{"formula": "Ti3ON", "sg": "R3c", "xc": "DFT-r2SCAN", "mean Bader basin volume (Ti) [Å³]": 11.5, "mean Bader basin volume (O) [Å³]": 9.7, "mean Bader basin volume (N) [Å³]": 11.4}
{"formula": "chalcopyrite MgSiP2", "sg": "I-42d", "experiment": "volume = 20.65 Å³/atom (diffraction)", "xc": "OFR2", "volume [Å³ per atom]": 20.6}
{"formula": "Au3Ag5S4", "sg": "P1, no. 1", "xc": "DFT-r2SCAN", "volume [Å³ per atom]": 21.0}
{"formula": "Pb2CdB2O6", "sg": "C2/m, no. 12", "xc": "DFT-r2SCAN", "nearest neighbours (B–O) [Å]": 1.36, "nearest neighbours (Cd–O) [Å]": 2.24, "nearest neighbours (Pb–O) [Å]": 2.49}
{"formula": "SnPtS3", "sg": "Pnma, no. 62", "xc": "r2SCAN+rVV10", "nearest neighbours (Pt–S) [Å]": 2.38, "nearest neighbours (Sn–S) [Å]": 2.60}
{"formula": "IrMg2BaGe", "sg": "P4/mmm, no. 123", "xc": "DFT-r2SCAN", "interband ε2 (0.5 eV)": 5.8, "interband ε2 (0.75 eV)": 8.1, "interband ε2 (1 eV)": 11, "interband ε2 (1.25 eV)": 9.2, "interband ε2 (1.5 eV)": 10, "interband ε2 (2 eV)": 13}
{"formula": "Cu2YMg", "sg": "Fm-3m, no. 225", "xc": "DFT-PBEsol", "bulk modulus [GPa]": 78}
{"formula": "marcasite-type RuSb2", "experiment": "Debye temperature = 359 K (single crystal, calorimetric, specific heat)", "xc": "SCAN", "longitudinal speed of sound [km/s]": 5.22, "transverse speed of sound [km/s]": 3.10, "Debye temperature [K]": 364}
{"formula": "C22H20N2O8", "sg": "P-1, no. 2", "xc": "r2SCAN+rVV10", "mean electron effective mass [electron masses]": 5.00}
{"formula": "PtAgF5", "sg": "C2/c, no. 15", "xc": "r2SCAN + spin-orbit coupling", "remark": "The undoped crystal's own electrons and holes change the coefficient by 10 μV/K or more up to 10²⁰ per cm³ at 600 K and up to 10²¹ at 900 K, and the second set's often at heavier doping and lower temperature too. Those values, of which some even have their sign reversed, hang on the gap, and on giving electrons and holes the same relaxation time. r2SCAN usually makes a gap too narrow. HSE06 gives these bands a gap of 1.82 eV; The holes are so heavy that they may hop rather than move in bands, which the calculation assumes", "undoped Seebeck coefficient (300 K) [μV/K]": -477, "undoped Seebeck coefficient (600 K) [μV/K]": -397, "undoped Seebeck coefficient (900 K) [μV/K]": -331}
{"formula": "Sr6SiSn2", "sg": "P31m, no. 157", "case": "neutral Sn vacancy (V(Sn)), 27-site supercell, all Δμ = 0 relative to the elemental phases", "xc": "LAK", "remark": "doubtful: it includes the strain energy of another functional's geometry", "formation energy [eV]": 2.38}
{"formula": "CuCN2", "sg": "Cmcm", "xc": "DFT-r2SCAN", "electrons per atom (filled shells, Cu 3d)": 9.4, "band centre from the valence band top (filled shells, Cu 3d) [eV]": -2.62, "electrons per atom (filled shells, C 2p)": 1.9, "band centre from the valence band top (filled shells, C 2p) [eV]": -5.87, "electrons per atom (filled shells, N 2p)": 4.0, "band centre from the valence band top (filled shells, N 2p) [eV]": -4.96}